DFT results

formula & space group & expt. & method & remark & result \\
\hline
AlTiTe & P4/nmm & - & optB86b-vdW & - & net moment 0.0 μB per atom \\
SrAcMo2O8 & I-4m2 & - & r2SCAN+U shifted to the HSE06 gap & - & calculated onset above band gap 0.15 eV; onset of direct absorption at 10 per μm 1.40 eV; direct absorption at 589 nm 0.00 per μm; efficiency of an ideal solar cell 0.5 μm thick by direct absorption 10.2 % \\
Cs3TeO3F3 & R3 & - & MS0 & - & mean electron mass 0.75 electron masses \\
Gd2S3-type Sc2O3 & Pnma & Sc2O3 (Ia-3): formation enthalpy = -455.6 kcal/mol (298 K), cohesive energy = 7.03 eV per atom (with the zero-point motion left in, extrapolated to 0 K, from enthalpies of formation and atomisation) & the RPA on formation and cohesion (on r2SCAN's orbitals) & - & formation energy by the RPA -3.72 eV per atom; cohesive energy by the RPA 6.77 eV per atom \\
Sr(NO3)2 & Pa-3 & bulk modulus = 33.7 GPa (at 293 K) & revTPSS & - & bulk modulus 30 GPa \\
amorphous Ge33Sb24Se24S19 & - & - & r²SCAN & a learned potential made the glass & static dielectric constant 22.312 \\
anatase-type ZrO2 & I41/amd & - & r²SCAN & - & mean electron mass 0.67 electron masses \\
GaB2P2Sb & P3m1 & - & GGA-PBEsol & - & elastic constant C44 73.11 GPa; Poisson's ratio (Hill average) 0.205; Vickers hardness (empirical estimate) 12.03 GPa; longitudinal speed of sound in a polycrystal 6.801 km/s; transverse speed of sound in a polycrystal 4.144 km/s; elastic Debye temperature 536.2 K \\
NaY3SiS7 & P63 & - & r²SCAN & - & static permittivity 16 \\
NbIrSn & F-43m & - & evGW0@PBEsol & - & calculated smallest direct gap 1.743 eV \\
Sc2MgAg & P4/mmm & - & r²SCAN & - & elastic constant (C11) 95.6 GPa; elastic constant (C12) 61.0 GPa; elastic constant (C13) 48.8 GPa; elastic constant (C33) 79.1 GPa; elastic constant (C44) 49.8 GPa; elastic constant (C66) 54.9 GPa \\
Fe3Al8 & C2/c & - & r²SCAN & - & mean Bader charge (Fe) -3.60 e; mean Bader charge (Al) 1.35 e \\